Calculated properties

1. AlIn3 (I4/mmm): r²SCAN cell volume per atom 24 Å³/atom
2. tetragonal CsPb2Cl5 (I4/mcm): PBE crystallographic density Dx 4.58 g/cm³, formation energy ΔEcp relative to the most competing phases 1 meV atom⁻¹, cohesive energy of the solid 3.16 eV per atom
3. rhombohedral Cr2S3 (R-3): r²SCAN me* 1.04 m_e
4. K2PtAs2 (Cmcm): r2SCAN+rVV10 crystallographic density Dx 5.15 g/cm³, formation energy ΔEcp relative to the most competing phases 8 meV atom⁻¹, cohesive energy of the solid 3.41 eV per atom
5. ZnO (F-43m), -1.2% uniaxial strain along [110]: PBEsol cell volume per atom 12 Å³/atom [observed: unstrained ZnO (P63mc): volume = 11.90 Å³/atom (293 K, diffraction)]
6. NiCoTe2 (P-3m1), double counting: fixed, kelvin: 600: PBEsol+DMFT at 600 K with a fixed double counting, paramagnetic DMFT bandgap Eg in the PM phase 0.0 eV, correlation-induced mass enhancement calculated with DMFT 1.6, linear specific-heat coefficient γ (DMFT, per f.u.) 10.1 mJ/(mol K²), DMFT long-time local moment along one axis in the paramagnetic state, maximum over sites 0.4 μ_B, maximum instantaneous local moment along a single axis (DMFT) 1.45 μ_B
7. LiZn2Ge (Fm-3m): r²SCAN magnetic moment 0.0 μB/atom
8. titanyl hydroxide (Amm2): r2SCAN+D4, at 0 K, by one route spontaneous polarisation 82.3 μC/cm2
9. lutetium tantalate (I41/a): r²SCAN crystallographic density Dx 9.80 g/cm³, formation energy ΔEcp relative to the most competing phases 14 meV atom⁻¹, cohesive energy of the solid 7.45 eV per atom [observed: LuTaO4 (phase not stated): density = 9.75 g/cm³]
10. LiRhAs (P4/nmm): r²SCAN crystallographic density Dx 6.38 g/cm³, formation energy ΔEcp relative to the most competing phases -28 meV atom⁻¹, cohesive energy of the solid 3.99 eV per atom, density of states at the Fermi level 0.60 per eV per atom
11. alpha-titanium (P63/mmc), at 12 GPa: GFN1-xTB (tight binding) cell volume per atom 17 Å³/atom [observed: Ti (P63/mmc) at ambient pressure: volume = 17.64 Å³/atom (diffraction)]
12. potassium auride oxide (Pm-3m), -0.5% biaxial strain in the (001) plane: mBJ (remark: doubtful) me* 0.52 m_e
13. B2 TiRu (Pm-3m), at 6 GPa: PBEsol density of states within about 0.2 eV of the Fermi energy 0.267 states/eV per atom, ⟨vF⟩ 6.880 10⁵ m/s, Voigt–Reuss–Hill shear modulus 126.3 GPa, Young's modulus (Voigt–Reuss–Hill average) 326.0 GPa, c11 488.4 GPa, c12 145.9 GPa
14. LiPtH (P4/mmm): vdW-DF-cx magnetic moment 0.0 μB/atom
15. Ca3La2Pb3 (P63/mcm): r²SCAN magnetic moment 0.0 μB/atom
16. AgH2F4 (P21/c): r²SCAN cell volume per atom 11 Å³/atom